Calculated properties

r²SCAN gives InAuTe2 (space group P1, triclinic) (-1.6% (001) biaxial strain) a lattice constant a of 4.623 Å, a lattice constant b of 7.314 Å, a lattice constant c of 7.678 Å, a density of 7.364 g/cm³, a mean distance to the nearest neighbour of 2.683 Å and a shortest distance from In to its first shell of neighbours of 2.802 Å.

r²SCAN gives B33 NiHf a resistivity at 300 K (a) of 21 μΩ cm, a resistivity at 300 K (b) of 30 μΩ cm and a resistivity at 300 K (c) of 29 μΩ cm.

MS-PBEl gives PbZrO4 (space group I41/a, tetragonal) a calculated smallest direct gap of 1.651 eV.

r²SCAN gives Ca12Zn6Sn (space group Im-3) a calculated band gap of 0.00 eV.

r2SCAN+U gives NiO (nickel(II) oxide) (space group Fm-3m, cubic) a magnetisation of 0.00 T and a lead of parallel spins over the best other order of -110 meV per magnetic atom.

r²SCAN gives HgSnS3 (space group C2221) (temperature: 300, grain: 20) a lattice thermal conductivity along c at 300 K by the Boltzmann equation in r2SCAN of 0.80 W/(m K).

r²SCAN gives Au5Zn3 (space group Immm) a states at the Fermi level of 0.27 per eV per atom.

r²SCAN gives CoMoB3 (space group Cmcm, orthorhombic) an interband ε2 (3 eV) of 15 and an interband ε2 (5 eV) of 10.

r²SCAN gives GaPt2Ti2Sb (space group I-42d, tetragonal) a quadrupole coupling size (Ga) of 3.16 MHz, a highest NQR line (Ga) of 1.58 MHz, a field gradient Vzz (Sb) of 1.30 ×10²¹ V/m², a field gradient's asymmetry (Sb) of 0.00, a quadrupole coupling size (Sb) of 17.1 MHz and a highest NQR line (Sb) of 5.12 MHz.

r²SCAN predicts that MnPtGe (space group P-6m2) has a net moment of 1.31 μB/atom. As measured, MnPtGe (P-62c) has a saturation moment per atom of 1.1 μB (powder, 1.8 K, SQUID magnetometry).

r2SCAN+rVV10 predicts that SrTiO3(100) on CuSbS2(001) has a work of separation of 0.625 J/m², a shortest distance across of 1.93 Å and an interface dipole of -1.45 eV.

r²SCAN predicts that Ir2ScSi (space group Cmcm, orthorhombic) (remark: metallic, and in good metals electrons carry most of the heat) has a bulk over shear modulus of 2.71, a longitudinal sound speed of 5.10 km/s, a transverse sound speed of 2.54 km/s, a mean sound speed of 2.85 km/s, a Debye temperature of 342 K and a minimum lattice thermal conductivity of 0.92 W/(m K).

r²SCAN gives BaSrTi2O6 (BST50) (space group I4mm, tetragonal) a field gradient Vzz (Ba) of -0.33 ×10²¹ V/m², a field gradient's asymmetry (Ba) of 0.00, a quadrupole coupling size (Ba) of 1.89 MHz, a highest NQR line (Ba) of 0.947 MHz, a field gradient Vzz (Sr) of -0.089 ×10²¹ V/m² and a field gradient's asymmetry (Sr) of 0.00.

r²SCAN gives Ga4Fe3Zr2 (space group Fmmm, orthorhombic) a mean Bader charge (Zr) of 1.40 e, a mean Bader charge (Fe) of -0.38 e and a mean Bader charge (Ga) of -0.42 e.

r²SCAN gives InZn5Sr6 (space group Cmmm, orthorhombic) a permittivity at 633 nm (ε1) of -7.9 and a permittivity at 633 nm (ε2) of 13.

r2SCAN+rVV10 predicts that La3AsNS (space group P21/m, monoclinic) has an interband ε2 (0.5 eV) of 6.5, an interband ε2 (0.75 eV) of 9.8, an interband ε2 (1 eV) of 5.1, an interband ε2 (1.25 eV) of 3.6, an interband ε2 (1.5 eV) of 3.6 and an interband ε2 (2 eV) of 3.8.